DFT results

When monoclinic ordered Cs0.5Na1.5S5 (P21/c, no. 14) is calculated with DFT-HSE06, the net magnetization is 0.00 μB per atom.

We ran r2SCAN + spin-orbit coupling on monoclinic Co2Ni5 (C2/c, no. 15) and found that its μ_orb of Co (spins ∥ b) is 0.070 μB.

When tetragonal BaAg2GeS4 (I-42m, no. 121) is calculated with DFT-r2SCAN, the ΔH_f is -0.93 eV per atom.

We ran r2SCAN+rVV10 on monoclinic SrSb3 (C2/m, no. 12) and found that its Pugh's ratio B/G is 1.67, its longitudinal sound velocity is 3.21 km/s, its speed of sound (transverse waves) is 1.85 km/s, its average acoustic velocity is 2.06 km/s, its θ_D is 193 K and its κ_min is 0.38 W/m·K.

We ran DFT-r2SCAN on hexagonal ZrO (P-62m) and found that its imaginary dielectric function ε_2 (interband only) at 3 eV is 17 and its imaginary dielectric function ε_2 (interband only) at 5 eV is 5.2.

When a Br_Te center in monoclinic Nb2SiTe4 (P21/c, no. 14) (Wyckoff site 4e at 0.12, 0.73, 0.88, growth conditions giving the lowest defect formation energy) is calculated with r2SCAN+rVV10 with HSE06 band edges, the formation energy at the VBM for charge state +1 is 0.97 eV and the formation energy at the VBM for charge state 0 is 1.21 eV.

When Rb2ZrCl6 (R-3) (+1.2% biaxial strain in the (11-20) plane) is calculated with HSE06+D3(BJ), the mean atomic volume is 28.4 Å³/atom. When unstrained Rb2ZrCl6 (Fm-3m) is measured, the volume is 29.29 Å³/atom (diffraction).

When cubic HoMn2 (Fd-3m, no. 227) is calculated with DFT-r2SCAN, the mean atomic volume is 19.6 Å³/atom. Experiment gives HoMn2 (Fd-3m) a volume of 17.58 Å³/atom (diffraction).

We ran r2SCAN+rVV10 on monoclinic InSbSe4 (P2/m, no. 10) (600 K) and found that its lattice thermal conductivity (k_L) is 2.2 W/m·K, its k_L (no isotope scattering) is 2.2 W/m·K, its lattice thermal conductivity of a polycrystal with 100 nm grains is 1.7 W/m·K, its phonon thermal diffusivity is 1.4 mm²/s, its constant-volume heat capacity is 1.58 MJ/(m³ K) and its specific-heat-weighted anharmonic phonon linewidth in percent of frequency is 4.5.

We ran r2SCAN+rVV10 on monoclinic C6H12O6 (P21, no. 4) and found that its electron effective mass along a direction 4° from [001] is 1.1 mₑ, its electron mass in a direction 4° away from the perpendicular to the b–c plane is 2.3 mₑ and its conduction-band effective mass along b is 5.3 mₑ.

We ran DFT-r2SCAN on Ba4B8TeO19 (Cc) and found that its density of states effective mass for electrons is 5.1 mₑ, its effective density of states in the conduction band at room temperature is 2.9e+20 cm^-3, its energy separation between the two lowest conduction bands is 0.00 eV, its hole mass is 17 mₑ, its m_dh* is 11 mₑ and its effective valence band density of states (300 K) is 9.7e+20 cm^-3.

When PbO-type FeTe is calculated with r2SCAN, corrected for spin-orbit coupling, the ΔH_f is -0.13 eV per atom.